monoclinic NaH3Se2O6 (P2_1/c, monoclinic)
functional: PBEsol
V/N: 11.8 Å^3/atom

monoclinic Sn2Cu2Eu (C2/m, monoclinic)
functional: r²SCAN
V/N: 21.5 Å^3/atom

Ag3AuS2 (R-3m)
functional: LAK
V/N: 27.2 Å^3/atom
measured: Ag3AuS2 (P4132): volume = 19.13 Å³/atom (diffraction)

KNbO3 (Amm2)
functional: r2SCAN+rVV10
V/N: 12.9 Å^3/atom
measured: volume = 12.94 Å³/atom (diffraction)

LaNiSi2 (R-3m)
functional: MS1
V/N: 18.1 Å^3/atom

TaVP2O10 (P4mm), at 2 GPa
functional: PBEsol
V/N: 11.4 Å^3/atom

monoclinic As2PTe3 (Cm, monoclinic)
functional: rVV10
V/N: 27.9 Å^3/atom

Sc3MoN4 (I-43m)
functional: HSEsol
V/N: 10.6 Å^3/atom

tetragonal CoFeMn4Ge2 (P-4m2, tetragonal), 1 + 1 superlattice
functional: r²SCAN
remark: doubtful: the run may have ended in a false, metastable or unconverged electronic or spin state
V/N: 12.9 Å^3/atom

monoclinic AlInPAs (Cm, monoclinic)
functional: PET-OMat-S (machine-learned potential)
V/N: 24.8 Å^3/atom

Li2O (Fm-3m), +4.5% uniaxial strain along [001]
functional: r2SCAN+D4
V/N: 8.2 Å^3/atom
measured: unstrained Li2O (Fm-3m): volume = 8.23 Å³/atom (diffraction)

hexagonal Pb3Si3N8 (P-6, hexagonal)
functional: r²SCAN
V/N: 13.8 Å^3/atom

tetragonal Sn2AcKSe4 (I4/mmm, tetragonal)
functional: PET-MAD-S 1.6 (machine-learned potential)
V/N: 30.2 Å^3/atom

tetragonal SnCu2Au2Sb (I4mm, tetragonal), +2% biaxial strain in the (001) plane
functional: MACE-MPA-0 (machine-learned potential)
V/N: 19.4 Å^3/atom

SnV2O7 (Pa-3)
functional: r²SCAN
V/N: 16.9 Å^3/atom

Ti2Co4CuRh (P4/mmm), at 10 GPa
functional: r²SCAN
remark: doubtful
V/N: 11.6 Å^3/atom

trigonal CrAcGeO6 (P-31c, trigonal)
functional: r2SCAN+U
V/N: 12.8 Å^3/atom

hexagonal YSrSi4N7 (P6_3mc, hexagonal)
functional: r2SCAN+rVV10
V/N: 11.8 Å^3/atom
measured: volume = 11.57 Å³/atom (diffraction)

monoclinic Nb7LaO12 (P2_1/c, monoclinic)
functional: r²SCAN
V/N: 12.5 Å^3/atom

hexagonal Pd2BiTe2 (P6_3/mmc, hexagonal)
functional: r2SCAN+rVV10
V/N: 23.8 Å^3/atom

LaAuAl (C2/m)
functional: HSEsol
V/N: 24.6 Å^3/atom

orthorhombic Cu3La (Pmmn, orthorhombic)
functional: r²SCAN
V/N: 18.4 Å^3/atom

Mn2Ru4Al3In3 (I4/mmm)
functional: HISS
V/N: 15.7 Å^3/atom

rhombohedral Sb2Se2Te (R-3m, rhombohedral)
functional: rev-vdW-DF2
V/N: 28.8 Å^3/atom
measured: Sb2Se2Te (R3m): volume = 28.79 Å³/atom (diffraction)

tetragonal AgNi3Al4 (P-4m2, tetragonal)
functional: EAM (force field)
V/N: 14.9 Å^3/atom

orthorhombic V10SrO15 (Cmce, orthorhombic), +2% uniaxial strain along [010]
functional: r²SCAN
V/N: 10.5 Å^3/atom
measured: unstrained V10SrO15 (Cmce): volume = 10.29 Å³/atom (diffraction)

MoCo3Si4 (R3)
functional: PBEsol
V/N: 11.7 Å^3/atom

monoclinic Ga5Zn2Ag5 (C2/m, monoclinic)
functional: r²SCAN
V/N: 17.5 Å^3/atom

hexagonal InCuAg (P-6m2, hexagonal)
functional: PBEsol
V/N: 16.7 Å^3/atom

triclinic Ta2CuF12 (P-1, triclinic)
functional: r2SCAN+U+rVV10
V/N: 13.0 Å^3/atom

orthorhombic CuC2N3 (Pnma, orthorhombic)
functional: PBEsol
V/N: 13.8 Å^3/atom

MgOF (C2/m)
functional: SevenNet-0 (machine-learned potential)
V/N: 10.1 Å^3/atom